monoclinic Sr2SnO2S2 in C2/m, #12, evaluated at temperature T = 600 K
functional: DFT-r2SCAN
cutoff frequency for 50% of the phonon heat transport: 51 1/cm
cutoff frequency for 90% of the phonon heat transport: 203 1/cm

monoclinic TlAgV2O6 in C2/c, #15
functional: DFT-r2SCAN
average volume per atom: 16 Å3/atom
measured: volume = 15.63 Å³/atom (diffraction)

tetragonal FrNa2AsSe4 in I-42m, #121
functional: TASK
electron effective mass m*: 1.02 m₀

tetragonal Ba4AuGa in P4/mmm, #123, (001) surface plane, terminated by Ba over Ga
functional: r2SCAN+rVV10
electron work function: 2.4 eV

tetragonal TbIr2Si2 in I4/mmm, #139, (103) surface plane, terminated by Ir over Si
functional: DFT-r2SCAN
shift of the outer Ir atoms toward the vacuum, relative to the slab midplane: -0.29 angstrom

orthorhombic ordered Hg0.5Zn0.5Te in Pmn21, #31
functional: r2SCAN+rVV10
cV(298 K): 0.186 J g⁻¹ K⁻¹

C14 SrMg2
functional: DFT-r2SCAN
compression modulus: 27 GPa

orthorhombic Ni3Pt in Pnma, #62
functional: DFT-r2SCAN
stiffness coefficient c11: 352 GPa
stiffness coefficient c12: 131 GPa
stiffness coefficient c13: 170 GPa
stiffness coefficient c22: 351 GPa
stiffness coefficient c23: 119 GPa
stiffness coefficient c33: 353 GPa

rhombohedral AcMg3P3 in R-3, #148
functional: DFT-HSE06
calculated band gap: 2.0 eV

InF3(10-14) [R-3c] on a RuAl2(101) [Fddd] substrate
functional: r2SCAN+rVV10
ideal work of separation: 2.08 J/m^2
shortest interatomic distance across the interface: 1.75 angstrom
interface dipole Δ: 2.72 eV

monoclinic ordered Ga0.5Al0.5Cl2 in P21/c, #14, (001) surface plane, thickness t = 4.7 Å
functional: HSE12
surface electron affinity χ: 2.0 eV

rhombohedral LaTa2O6 in R32, #155, neutral vacant O site (Va_O)
functional: DFT-r2SCAN
change in net magnetic moment per vacancy: 0.00 μ_B

HfSiO4 in I41/amd, (100) surface
functional: band alignment (HSE06, as a correction to r2SCAN)
conduction-band discontinuity ΔEC relative to cubic SiC at the HSE06 level: 2.47 eV
hole barrier height Φh from cubic-phase SiC (HSE06): 2.55 eV
HSE06 limiting barrier height for carriers from cubic SiC at the most stable facet: 2.47 eV

tetragonal CaBe8Cd7Sn16P32 in P-4, #81, (101) surface plane
functional: DFT-r2SCAN
surface energy: 0.8 J/m^2

orthorhombic Y3GeO7 in C2221, #20
functional: DFT-r2SCAN
calculated minimum direct energy gap: 0.41 eV

rhombohedral RbPbF3 in R3c, #161
functional: HSE06 with spin-orbit coupling
HSE06 Rashba fraction of the VBM spin texture: 100 %

orthorhombic NaCa2Ga4 in Immm, #71, (100) in-plane biaxial strain of -0.75%
functional: vdW-DF-cx
near-Fermi-level density of states (DOS, window half-width ≈ 0.2 eV): 0.450 states/eV per atom

tetragonal CsLiOsO4 in I-4, #82
functional: r2SCAN+D3(BJ)
lowest zone-centre optic mode frequency (negative when imaginary): 70.10 1/cm

tetragonal LaRhNiP2 in P4/nmm, #129
functional: DFT-r2SCAN
average volume per atom: 16 Å3/atom

orthorhombic FrAgPuSe3 in Cmcm, #63
functional: r2SCAN+rVV10
convex hull distance ΔE_hull: 0.0 meV/atom
ρ: 7.34 g/cm^3
formation energy per atom including spin-orbit coupling: -1.321 eV per atom

TiGe2O6 in C2/c, V on Ti's site, in the growth that favours it most
functional: r2SCAN with HSE06 band edges
ΔEf(q = +1) with the Fermi energy at the VBM: -2.23 eV
ΔEf(q = 0) with the Fermi energy at the VBM: 0.47 eV
ΔEf(q = -1) with the Fermi energy at the VBM: 4.11 eV
ΔEf(q = -2) with the Fermi energy at the VBM: 9.59 eV

MoCr3Al2C2 in P3m1, +1% biaxial strain in the (10-10) plane
functional: BLYP
near-Fermi-level density of states (DOS, window half-width ≈ 0.2 eV): 0.798 states/eV per atom

triclinic MgV2O2F6 in P1, #1
functional: r2SCAN+U
number of 3d electrons per vanadium atom in filled states: 2.9
band center ε_3d − E_VBM of occupied V states: -3.63 eV
number of 2p electrons per oxygen atom in filled states: 4.7
band center ε_2p − E_VBM of occupied O states: -3.85 eV
number of 2p electrons per fluorine atom in filled states: 5.7
band center ε_2p − E_VBM of occupied F states: -4.34 eV

monoclinic Ti3Mo5 in C2, #5
functional: DFT-r2SCAN
calculated band gap: 0.0 eV

Fe2CoAl in Pmmm
functional: DFT-r2SCAN
slope of ln(magnetic moment) vs. ln(volume): 0.76
bulk modulus of elasticity: 162 GPa

monoclinic Ag2ZnSiO4 in Pc, #7, neutral vacant Zn site (Va_Zn), Zn-rich conditions
functional: DFT-r2SCAN
formation energy before relaxation: 6.54 eV
ΔM_tot: 0.0 μ_B

AuCu3-type UGe3 in Pm-3m
functional: DFT-r2SCAN
interband ε2 at 3 eV: 18
interband ε2 at 5 eV: 11

orthorhombic Be2Zn2STe3 in Pmm2, #25
functional: PET-MAD-S 1.6 (machine-learned potential)
compression modulus: 57 GPa

Sr2Au3Al4Sn in P-4m2
functional: DFT-r2SCAN
ΔEf: -0.6 eV per atom

tetragonal CuPN2 in I-4m2, #119
functional: DFT-HSE06
calculated minimum direct energy gap: 2.99 eV

monoclinic CdHgZn4Se2Te4 in C2, #5
functional: DFT-HSE06
ΔEf: -0.6 eV per atom

AgGa8Al6 in P-3
functional: DFT-r2SCAN
ΔEf: 0.1 eV per atom